| Crystal | Symmetry | Case | Method | Remark | Result | experiment |
|---|---|---|---|---|---|---|
| SiC | Imm2 | at 2 GPa | GFN1-xTB (tight binding) | without LO-TO splitting | top zone-centre optical mode 843 cm⁻¹ | SiC (3-layer polytype, F-43m) at ambient pressure: highest zone-centre phonon = 795 cm⁻¹ (Raman) |
| Cl6LiTiTl2 | - | thin (10-10)-oriented layer, slab thickness of about 12 Å, indexed in the ordered cell, Cl atoms nearest the surface replaced with I | PBEsol+DMFT | - | largest screened d-shell local moment in the paramagnetic phase 1.000 Bohr magnetons; largest unscreened (instantaneous) d-shell local moment 1.421 Bohr magnetons | - |
| Ag(C6H4N2)2(NO3) | C2 | - | r²SCAN+rVV10 | - | average volume per atom 10.5 Å3/atom | volume = 11.46 Å³/atom (293 K, diffraction) |
| Ag4BaCu3F12 | Im-3 | - | DFT-r2SCAN | - | Ag local moment 0.03 Bohr magnetons; Cu local moment 0.72 Bohr magnetons; F local moment 0.06 Bohr magnetons | - |